First-principles data

1. tetragonal TiVO4 (titanium vanadium oxide) in P-421m: r2SCAN+U V/N 10.1 A^3/atom
2. tetragonal Re-Mn-Ir compound ReMnIr6 in P4/mmm: r²SCAN V/N 14.2 A^3/atom
3. Ca2AgIrO6 in P1: r²SCAN V/N 12.9 A^3/atom
4. tetragonal NbNaRb2OF5 in I4mm: r²SCAN V/N 16.1 A^3/atom
5. orthorhombic CaIrSi2 (calcium iridium silicide) in Cmcm: r²SCAN V/N 18.3 A^3/atom
6. Bi3SbSe6 in R3m: HSE06+D3 V/N 26.9 A^3/atom
7. Na2LiPuCl6 in R3: r2SCAN+U V/N 25.4 A^3/atom
8. Ge3N4 in P31c, +2.4% biaxial strain in the (11-20) plane: GGA-PBEsol V/N 12.8 A^3/atom
9. tetragonal Sr-Ni-Ir-Sn compound Sr2NiIr3Sn4 in P-4m2: r²SCAN V/N 22.1 A^3/atom
10. Bi4Ti3O12 in I4/mmm: r²SCAN V/N 12.5 A^3/atom; vs expt.: Bi4Ti3O12 (Fmmm): volume 12.97 Å³/atom (diffraction)
11. tetragonal Sc2As (scandium arsenide) in P4/nmm: vdW-DF-cx V/N 19.5 A^3/atom
12. monoclinic Nb3TaAs2P2 in Cm, -3.6% biaxial strain in the (001) plane: WC V/N 15.8 A^3/atom